Computed values

Q: What does r2SCAN give for MnGaSn (I4/mmm, tetragonal)?
A: The cell volume per atom is 19 Å³/atom.

When ScPd (Pm-3m) is measured, the volume is 17.69 Å³/atom (diffraction).
Q: What does r²SCAN0 give for ScPd (Pm$\bar{3}$m, cubic)?
A: The cell volume per atom is 18 Å³/atom.

Q: What does r2SCAN give for Ni$_2$CrWO$_8$ (Pmma, orthorhombic)?
A: The cell volume per atom is 12 Å³/atom.

Q: What does r2SCAN give for CrGeO$_4$ (Cmmm, orthorhombic)?
A: The cell volume per atom is 9 Å³/atom.

Q: What does HSE06 give for LuBiO$_2$ (R$\bar{3}$m, rhombohedral)?
A: The cell volume per atom is 18 Å³/atom.

Task: estimate the PBEsol result for Be8HfZr3 (Fmmm).
Answer: cell volume per atom 13 Å³/atom

Task: estimate the SevenNet-0 (machine-learned potential) result for KGaOS (Pmm2, orthorhombic).
Answer: cell volume per atom 21 Å³/atom

Q: What does rVV10 give for HfTiS$_2$Se$_2$ (P$\bar{3}$m1, trigonal) (remark: doubtful: it relaxed to a cell whose proportions differ from the given one's by over 8%)?
A: The cell volume per atom is 23 Å³/atom.

Q: What does MACE-MPA-0 (machine-learned potential) give for IrCoNiSi6 (Imm2)?
A: The cell volume per atom is 14 Å³/atom.

Task: estimate the r2SCAN result for Ca$_3$Pd$_6$Al$_2$ (Im$\bar{3}$m, cubic).
Answer: cell volume per atom 20 Å³/atom

Task: estimate the r2SCAN result for Zr$_4$Co$_3$Ga$_{16}$ (P4/mmm, tetragonal).
Answer: cell volume per atom 16 Å³/atom

Q: What does r2SCAN give for NiPd$_{14}$Ga (Amm2, orthorhombic)?
A: The cell volume per atom is 15 Å³/atom.

Experimentally, LaPO4 (P21/c) has a volume of 12.74 Å³/atom (diffraction).
Q: What does r²SCAN+D4 give for monoclinic lanthanum(III) phosphate?
A: The cell volume per atom is 13 Å³/atom.

Q: What does r2SCAN give for BaMnSc2S5 (P63/mmc)?
A: The cell volume per atom is 25 Å³/atom.

Task: estimate the PBEsol result for Al$_5$P$_3$AsSb (R3m, rhombohedral).
Answer: cell volume per atom 22 Å³/atom

Q: What does r2SCAN give for Hf2Ni2Zn (P4/mbm)?
A: The cell volume per atom is 16 Å³/atom.

Task: estimate the HSE06 result for Si$_3$GeC$_2$ (Cmc2$_1$, orthorhombic) (+0.5% [100] uniaxial strain).
Answer: cell volume per atom 13 Å³/atom

Q: What does r²SCAN+rVV10 give for Ba$_2$CuAu (R3m, rhombohedral)?
A: The cell volume per atom is 37 Å³/atom.

In the lab, VO (Fm-3m) shows a volume of 8.57 Å³/atom (diffraction).
Q: What does r2SCAN give for VO (C2/m) (no spin)?
A: The cell volume per atom is 10 Å³/atom.

As measured, C6H8N2O4 (P21/c) has a volume of 10.07 Å³/atom (296 K, diffraction).
Task: estimate the r²SCAN+D3(BJ) result for C$_6$H$_8$N$_2$O$_4$ (P2$_1$/c, monoclinic).
Answer: cell volume per atom 10 Å³/atom

Q: What does r²SCAN+rVV10 give for Mg(SH)Cl (P6$_3$mc, hexagonal)?
A: The cell volume per atom is 19 Å³/atom.

Q: What does r2SCAN give for Zn$_2$Ti$_3$O$_8$ (P6$_3$mc, hexagonal)?
A: The cell volume per atom is 11 Å³/atom.

Task: estimate the PBEsol result for Al$_3$NAs$_2$ (I$\bar{4}$m2, tetragonal).
Answer: cell volume per atom 18 Å³/atom

Task: estimate the r²SCAN+rVV10 result for Y$_3$GaS$_6$ (Cmc2$_1$, orthorhombic).
Answer: cell volume per atom 23 Å³/atom